r²SCAN with independent particles and HSE06's gap, where absorption reaches 1 per μm predicts that cubic perovskite KMgF3 (r2SCAN-optimized structure) (remark: by direct transitions alone, 0.30 eV above the indirect gap) has a calculated optical gap of 9.91 eV.

In the lab, ZnIn2Te4 (I-4) shows a band gap of 1.4 eV (indirect, photoconductivity). r²SCAN+rVV10 with independent particles and HSE06's gap, where absorption reaches 1 per μm gives defect chalcopyrite ZnIn2Te4 (based on the r²SCAN-rVV10 crystal structure) a calculated optical gap of 1.79 eV.

When SbI3 (R-3) is measured, the band gap is 2.2 eV. r²SCAN+rVV10 with independent particles and HSE06's gap, where absorption reaches 1 per μm predicts that rhombohedral SbI3 (based on the r²SCAN-rVV10 crystal structure) has a calculated optical gap of 2.62 eV.

In the lab, CdS (P63mc) shows a band gap of 2.42 eV. r²SCAN with spin-orbit coupling, by independent particles and with the shift to HSE06's gap, where absorption reaches 1 per μm gives wurtzite CdS (space group P63mc) (on the r2SCAN+rVV10 structure) a calculated optical gap of 2.25 eV.